| Compound | Symmetry | Theory | Result | measured |
|---|---|---|---|---|
| Cl₅INb₂Te₂ | P2 | r2SCAN+D4 | calculated density 4.15 g/cc; formation energy ΔE_cp relative to the most competing phases 33 meV/atom | - |
| BeCuLiS₂ | P3m1 | r2SCANh | cell volume per atom 15 Å3/atom | - |
| BiFeO₆Te | P-31c | r2SCAN+U | formation energy from the elements -1.4 eV per atom | - |
| hcp La | P6₃/mmc | GGA-PBE | cell volume per atom 38 Å3/atom | La (Fm-3m): volume 37.30 Å³/atom (diffraction) |